Simulation summary

* CoPt3 [Pm-3m], +1% biaxial strain in the (110) plane: DFT-PBEsol volume per atom 14.2 Å3/atom [measured: unstrained CoPt3 (Pm-3m): volume = 14.06 Å³/atom (diffraction)]
* tungsten iridium silicide WIr3Si4 [P-6m2, No. 187]: DFT-r2SCAN volume per atom 14.1 Å3/atom
* Sc0.5Hf0.5Ru [Pm-3m], random alloy: DFT-r2SCAN volume per atom 16.5 Å3/atom
* intermetallic WCu4 [R-3m, No. 166]: AM05 volume per atom 12.6 Å3/atom
* intermetallic MoIr5Pt3 [R-3m, No. 166]: DFT-r2SCAN volume per atom 14.7 Å3/atom
* indium tin antimonide InSnSb [P63mc, No. 186]: DFT-r2SCAN volume per atom 29.8 Å3/atom
* Ru2TaIn [P4/mmm]: DFT-r2SCAN volume per atom 16.1 Å3/atom
* zinc orthovanadate (Zn3V2O8) [P-1, No. 2]: DFT-r2SCAN volume per atom 12.3 Å3/atom
* Ag2CuC3N3S3 [Cm, No. 8]: DFT (LDA) volume per atom 18.9 Å3/atom
* CaAu4As2 [R-3m]: DFT-r2SCAN volume per atom 20.0 Å3/atom
* rocksalt zirconium carbide, (110)-plane biaxial strain: +1.5%: MS-PBEl volume per atom 13.4 Å3/atom [measured: unstrained ZrC (Fm-3m): volume = 12.98 Å³/atom (298 K, diffraction)]
* magnesium nickel silicide MgNi2Si [P63/mmc, No. 194]: DFT-r2SCAN volume per atom 13.2 Å3/atom
* ruthenium germanide RuGe [C2/m, No. 12], +2% uniaxial strain parallel to [001]: DFT-PBEsol volume per atom 15.0 Å3/atom
* NaN2HO6 [C2/c]: DFT-r2SCAN volume per atom 11.3 Å3/atom
* palladium indium fluoride PdInF6 [P-1, No. 2], -1.2% uniaxial strain parallel to [100]: DFT-PBEsol volume per atom 13.9 Å3/atom
* palladium copper germanide Pd14CuGe [Amm2, No. 38]: DFT-r2SCAN volume per atom 14.7 Å3/atom